{"formula": "D022-Ga₃Ti", "sg": "I4/mmm", "xc": "r2SCAN", "product of resistivity and electron mean free path in the ab plane [10⁻¹⁶ Ω m²]": 13.97, "ρλ product along [001] [10⁻¹⁶ Ω m²]": 15.17}
{"formula": "InHg (11-20)", "sg": "R-3m", "case": "9.3 Å thick layer", "xc": "PBE+D3", "computed band-gap energy [eV]": 0.00, "observed": "bulk InHg (R-3m): band gap = 0 eV (a metal, no gap)"}
{"formula": "SnZnLi₂", "sg": "F-43m", "xc": "r2SCAN+rVV10", "density ρ [g/cm3]": 4.93, "E_compound − E_competing phases [meV per atom]": -17, "cohesive energy E_c [eV atom⁻¹]": 2.45, "DOS at E_F [per eV per atom]": 0.02}
{"formula": "La3NiPt4", "sg": "P-6", "xc": "r2SCAN", "magnetization M [μB/atom]": 0.00}
{"formula": "cesium tin fluoride", "sg": "R3m", "xc": "rev-vdW-DF2", "average volume per atom [Å3/atom]": 22.3, "observed": "CsSnF3 (P21/c): volume = 22.72 Å³/atom (296 K, diffraction)"}
{"formula": "alpha-Sn", "sg": "Fd-3m", "case": "+1% uniaxial strain along [111]", "xc": "PW91+SOC", "electronic DOS in a window of about ±0.2 eV centered on the Fermi energy [states/eV per atom]": 0.071}
{"formula": "In₂PtCa", "sg": "Cmcm", "xc": "r2SCAN, from the optical spectrum", "intraband plasma energy ħω_p [eV]": 4.91}
{"formula": "indium nitride", "case": "-2.4% (0001) biaxial strain", "xc": "PBEsol", "lattice parameter a [Å]": 3.456, "c-axis length [Å]": 5.828, "density ρ [g/cm3]": 7.099, "mean distance to the closest neighbouring atom [Å]": 2.135, "smallest first-neighbour distance of indium [Å]": 2.135, "maximum distance from In to its first-shell neighbors [Å]": 2.153, "observed": "unstrained InN (wurtzite, P63mc): a = 3.54, c = 5.71 Å, density = 6810 kg/m³, or 6.81 g/cm³ (300 K)"}
{"formula": "antifluorite sodium selenide (110)", "case": "4.8 Å thick layer", "xc": "PBEsol", "computed minimum vertical band gap [eV]": 2.223}
{"formula": "BiSbSeS2", "sg": "R3m", "xc": "r2SCAN+rVV10", "density ρ [g/cm3]": 6.00, "E_compound − E_competing phases [meV per atom]": 67, "cohesive energy E_c [eV atom⁻¹]": 3.15}
{"formula": "La₂GeI₂", "sg": "R-3m", "case": "temperature: 300", "xc": "Boltzmann equation in PET-MAD (on a structure that the potential relaxed and DFT didn't)", "directionally averaged lattice contribution to the thermal conductivity at 300 K (MLFF + BTE) [W/(m·K)]": 3.00, "highest principal lattice thermal conductivity at 300 K from the Peierls–Boltzmann equation with a machine-learned force field [W/(m·K)]": 4.40, "κ_L,avg (300 K, isotopically pure, BTE, MLIP) [W/(m·K)]": 3.00, "average fractional linewidth Γ/ω at T = 300 K from the phonon BTE with an ML potential [%]": 1.3, "Λ_50 at 300 K (phonon BTE, MLIP) [nm]": 39.0}
{"formula": "Tl2HfI6", "sg": "P4/mnc", "xc": "HSE06", "computed band-gap energy [eV]": 2.87}